Calculations on Zr₃S₂Se₄ (P3̄m1, no. 164) with rVV10 yield a lowest optical phonon at the zone centre (negative if imaginary) of 22.47 cm⁻¹.
Calculations on Sr₄Al₆O₁₂Te sodalite with HSE06 yield a calculated band gap of 3.76 eV.
With r2SCAN, we obtain for La₂FeIr₃As₄ (P4̄m2, no. 115) an electrons per atom (filled shells, Ir 5d) of 8.0, a band centre from the Fermi level (filled shells, Ir 5d) of -3.10 eV, an electrons per atom (filled shells, As 4s) of 1.5, a band centre from the Fermi level (filled shells, As 4s) of -12.09 eV, an electrons per atom (filled shells, As 4p) of 3.5 and a band centre from the Fermi level (filled shells, As 4p) of -4.53 eV.
Calculations on Hf₃Ge₂ (P4/mbm, no. 127) with r2SCAN yield an interband ε2 (0.5 eV) of 47, an interband ε2 (0.75 eV) of 36, an interband ε2 (1 eV) of 29, an interband ε2 (1.25 eV) of 18, an interband ε2 (1.5 eV) of 19 and an interband ε2 (2 eV) of 15.
In the lab, CuZn (Pm-3m) shows a formation enthalpy of -23.9 kJ/mol. With r2SCAN, we obtain for CuZn (C2/m, no. 12) a formation energy of -0.09 eV/atom.
Calculations on RhCu₅ (Cmmm, no. 65) with PET-MAD-S 1.6 (machine-learned potential) yield a volume of 11.9 Å³/atom.
Calculations on YScO₂(O₂) (Cm, no. 8) with HSE06 yield an electronic permittivity of 3.88, a refractive index of 1.97, a birefringence of 0.155, a reflectance below the gap of 0.106 and an electronic polarisability of 8.22 Å³ per formula unit.
With r2SCAN, we obtain for Ce6NbO12 (R-3) a density of 6.48 g/cm³, an energy above competing phases of -15 meV/atom, a cohesive energy of 7.03 eV/atom and a states at Fermi level of 0.92 per eV per atom.
Calculations on Y₂Sn₃Si₂ (C2/m, no. 12) with mBEEF yield a formation energy of -0.39 eV/atom.
Calculations on Zr₂Ni₂GaBi (I4̄2d, no. 122) (at T = 600 K) with r2SCAN yield a frequency below which heat is carried in 100 nm grains (50%) of 71 cm-1 and a frequency below which heat is carried in 100 nm grains (90%) of 154 cm-1.
With r2SCAN, we obtain for Ho2Te4O11 (C2/c) (at 300 K) a frequency below which heat is carried (50%) of 41 cm-1 and a frequency below which heat is carried (90%) of 138 cm-1.
Calculations on ScAl3N4 (Cm) with r2SCAN yield a formation energy of -1.61 eV/atom.
With PBEsol+SOC, we obtain for Ta₄N₅ (I4/m, no. 87) a superconducting temperature at other mu star (0.10) of 7.1 K and a superconducting temperature at other mu star (0.16) of 3.8 K.
With derived from diffusion Monte Carlo on cohesion (with LDA's fixed nodes) and from the RPA on formation and cohesion (on r2SCAN's orbitals), we obtain for CaBePH (P3m1, no. 156) a shortfall of the RPA's cohesive energy of 0.10 eV per atom.
Calculations on Nb₃N (P6₃22, no. 182) with r2SCAN yield a volume of 15.0 Å³/atom.
With PBEsol, we obtain for WZ indium phosphide a lowest optical phonon at the zone centre (negative if imaginary) of 50.16 cm⁻¹.
Calculations on 1L ZrSe₂ supported on Pb(110) with r2SCAN+rVV10 with HSE06 band edges (remark: this method failed a lab check: a barrier's change between two contacts, against spectra) yield an electron barrier of 0.215 eV and a hole barrier of 0.827 eV.
Calculations on TiRu₃Be₈ (P3m1, no. 156) with r2SCAN yield an electrons per atom (filled shells, Ti 3d) of 2.7, a band centre from the Fermi level (filled shells, Ti 3d) of -2.24 eV, an electrons per atom (filled shells, Ru 4d) of 7.1 and a band centre from the Fermi level (filled shells, Ru 4d) of -2.94 eV.
Calculations on Cd₆STeSe₄ (C2/m, no. 12) with PET-MAD-S 1.6 (machine-learned potential) yield a formation energy of -0.62 eV/atom.
With r2SCAN+rVV10, we obtain for Sr₃SbP (Pnma, no. 62) a calculated least direct gap with spin-orbit coupling of 1.38 eV.
With HSE06, we obtain for the (11-20) surface of YGa3Al2 (P-3m1) (4.5 Å film) a calculated band gap of 0.00 eV.
Calculations on NbMoFeCoSi₂ (Pmn2₁, no. 31) with r2SCAN yield a largest atomic moment of 1.82 μB, a magnetisation of 0.00 T and a size of the spin polarisation at Fermi level of 0.00 %.
With PBEsol, we obtain for Li3BrICl (Cc) (+1.5% biaxial strain in the (100) plane) an energy relative to the unstrained cell of 1.219 meV/atom and a mean in-plane stress, positive in tension of 0.511 GPa.
Calculations on magnesium diselenite (MgSe₂O₅) (Pbcn, no. 60) with r2SCAN yield an electron Frohlich coupling of 3.13, an electron polaron binding of 197 meV, an electron polaron mass of 2.5 m_e, a hole Frohlich coupling of 3.38, a hole polaron binding of 215 meV and a hole polaron mass of 3.4 m_e.
With r2SCAN+rVV10, we obtain for Cs₃Tm₂BiSe₆ (C2/m, no. 12) a mean Bader charge (Cs) of 0.77 e, a mean Bader charge (Tm) of 1.92 e, a mean Bader charge (Bi) of 1.20 e and a mean Bader charge (Se) of -1.23 e.
With r2SCAN+U, we obtain for Y₅V₂O₁₂ (C2/m, no. 12) a density of 5.09 g/cm³.
With r2SCAN, we obtain for BaSr₂HfSn₂O₉ (P3m1, no. 156) a lowest optical phonon at the zone centre (negative if imaginary) of -100.4 cm⁻¹.
Calculations on thallium tin trichloride (TlSnCl₃) (R3̄, no. 148) with r2SCAN+rVV10 yield a hole mass (in the ab plane) of 1.8 m_e and a hole mass (along c) of 8.4 m_e.
Calculations on a substitutionally disordered alloy of Ti₃Al₀.₅Si₀.₅C₂ (P6₃/mmc, no. 194) with r2SCAN yield a mean nearest neighbour distances (Ti–Al) of 2.80 Å, a mean nearest neighbour distances (Ti–Si) of 2.78 Å, a mean nearest neighbour distances (Al–Al) of 3.03 Å, a mean nearest neighbour distances (Al–Si) of 3.05 Å and a mean nearest neighbour distances (Si–Si) of 3.18 Å.
Calculations on ordered NbSe₀.₅S₀.₅ (P6̄m2, no. 187) with r2SCAN yield a volume of 16.7 Å³/atom.
With r2SCAN, we obtain for Ti2Rh9Cu (P4/mmm) a shear modulus of 124 GPa, a Young's modulus of 318 GPa, a Poisson ratio of 0.29, a density of 10.9 g/cm³, a hydrostatic bulk modulus of 249 GPa and a universal anisotropy index of 0.60.
With r2SCAN, we obtain for TiCo₄Au (F4̄3m, no. 216) a log moment slope with log volume of 0.95.